Calculated properties

Within DFT-r2SCAN, tetragonal Ta₄CuGa in I422 is found to have a bulk modulus of 210 GPa.
Within DFT-r2SCAN, monoclinic Gd₈Rh₅C₁₂ in C2/m is found to have a bulk modulus of 113 GPa.
Within r2SCAN+U, monoclinic ZrVO₄ in C2/m is found to have a bulk modulus of 144 GPa.
Within DFT-PBEsol, rock-salt TiC in Fm-3m is found to have a bulk modulus of 268 GPa. In the lab, TiC (Fm-3m) shows a bulk modulus of 240.1 GPa.
Within r2SCAN+rVV10, hexagonal EuIn₂As₂ in P6₃/mmc is found to have a bulk modulus of 54 GPa.
orthorhombic La₆Mg₅Sn in Cmmm was studied in DFT-r2SCAN, where its bulk modulus equals 37 GPa.
Within DFT-r2SCAN, orthorhombic Sm₃Os in Pnma is found to have a bulk modulus of 59 GPa.
Within DFT-r2SCAN, Sr3Ir2O7 in P2/c is found to have a bulk modulus of 153 GPa. Measurements on Sr3Ir2O7 (I4/mmm) find a bulk modulus of 157 GPa (298 K, synchrotron powder XRD in diamond anvil cell).